{"formula": "tetragonal IrTi₂Si₃", "sg": "No. 123", "case": "on the lattice of Ru2IrSi3", "xc": "rev-vdW-DF2", "mean density of states in a window of roughly ±0.2 eV centred on E_F [states/eV per atom]": 0.883}
{"formula": "orthorhombic ZnRh₆Mn₅", "sg": "No. 71", "xc": "DFT-r2SCAN", "largest local spin moment inside an integration sphere [μ_B]": 3.85}
{"formula": "rutile GeO2", "sg": "P42/mnm", "xc": "DFT-r2SCAN", "electronic part of the relative permittivity (ε_el)": 4.01, "ionic dielectric constant": 8.85, "refractive index": 2.00, "refractive index anisotropy (Δn)": 0.081, "optical reflectivity at photon energies below E_g": 0.111, "electronic polarizability [Å³ per formula unit]": 3.34, "measured": "electronic permittivity = 4.1 (in the basal plane), refractive index = 2.016 (crystalline, 6-coordinated Ge, at 589 nm, mean over crystal directions if anisotropic); GeO2 (hexagonal, P3121): size of the birefringence = 0.04"}
{"formula": "mitrofanovite Pt₃Te₄(0001) surface", "xc": "the study of adsorption in BEEF-vdW (on RPBE's structures)", "BEEF-vdW ensemble standard deviation of the OH adsorption energy [eV]": 0.43, "BEEF-vdW ensemble standard deviation of the OOH adsorption energy [eV]": 0.48, "BEEF-vdW ensemble standard deviation of E_ads(OH) − E_ads(OOH) [eV]": 0.19}